First-principles data

r2SCAN, at 0 K, by one route predicts that BiNaO6Ti2 (No. 25) has a spontaneous polarisation of 114.6 μC/cm². Experimentally, Bi0.5Na0.5TiO3 (alloy, rhombohedral perovskite, R3c) has a spontaneous polarisation of 40 μC/cm² (298 K, approximate). r2SCAN with spin-orbit coupling predicts that SiTaW (No. 189) has a mean spin splitting at the Fermi level in r2SCAN of 107 meV. GGA-PBEsol gives NiZr2 (No. 140) (+1.2% uniaxial strain along [100]) a volume of 17.7 Å³ per atom. As measured, unstrained NiZr2 (I4/mcm) has a volume of 18.47 Å³/atom (diffraction). r2SCAN+rVV10 gives chalcopyrite-ordered As2GaIn a density of 5.52 g/cm³, an energy above competing phases of 8 meV/atom and a cohesive energy of 3.34 eV/atom. r2SCAN+U predicts that Sr5La2Mn2O10 (R-3m) has a density of 5.28 g/cm³ and an energy above competing phases of 42 meV/atom. VASP (HSE06 on PBE+U geometries) gives the Mg center in Ga32In4N36 a level above the valence edge of 0.2209 eV, a barrier to hole capture of 0.000413 eV, a log10 of the hole capture coefficient of -4.49 cm³/s and a luminescence energy of 2.33 eV. r²SCAN predicts that cubic Cl3CsGe (No. 221) has a mean electron mass of 0.17 electron masses. r²SCAN predicts that RbZr3C2O2 (P3m1) has an energy of formation of -1.88 eV per atom.